{"compound": "tetragonal CaZrIr2Al", "space_group": "I-4m2", "method": "GGA-PBEsol", "elastic stiffness coefficient c33 [GPa]": 222.9, "elastic stiffness coefficient c44 [GPa]": 27.54, "free-carrier plasma energy averaged over all directions [eV]": 3.484, "intraband plasma energy for polarisation parallel to the basal plane [eV]": 3.298, "ω_p ∥ c [eV]": 3.828, "direction-averaged ρλ [10⁻¹⁶ Ω m²]": 17.99}
{"compound": "trigonal Cr2Se3", "space_group": "P-31c", "expt.": "Cr2Se3 (R-3): ordered moment = 2.6 μB (for Cr, 6.5 K, quoted from the magnetic structure study of Adachi et al.)", "method": "HSE", "maximum local spin moment [μ_B]": 3.212}
{"compound": "monoclinic CuAs2Te", "space_group": "C2/m", "method": "r²SCAN", "calculated energy band gap [eV]": 0.00}
{"compound": "tetragonal Ba5SnGe2", "space_group": "I4/mcm", "method": "r²SCAN", "EFG V_zz (Sn) [×10²¹ V/m²]": 1.56, "Sn-site field-gradient asymmetry parameter": 0.00, "EFG V_zz (Ge) [×10²¹ V/m²]": 10.6, "Ge-site field-gradient asymmetry parameter": 0.10, "Ge NQCC (absolute value) [MHz]": 50.4, "Ge NQR frequency ν_NQR (highest line) [MHz]": 8.39}
{"compound": "interface between Rh(001) and SrO(110) (rock salt type)", "method": "r2SCAN+rVV10 with HSE06 band edges", "n-type barrier height [eV]": 2.00}
{"compound": "ScHBrI", "space_group": "P63mc", "method": "DD-PBE0", "calculated minimum vertical band gap [eV]": 3.701}
{"compound": "monoclinic Al2S2BrCl", "space_group": "Cm", "method": "r2SCAN+rVV10", "energy above the convex hull [meV per atom]": 20, "E_coh [eV atom⁻¹]": 4.11, "ρ [g cm⁻³]": 2.60}
{"compound": "MgHgO2", "space_group": "R-3m", "method": "r2SCAN with independent particles and HSE06's gap, at 589 nm", "birefringence at 589 nm (if below the direct band gap)": 0.388, "real part of the refractive index at 589 nm (provided the direct gap exceeds the photon energy)": 2.26}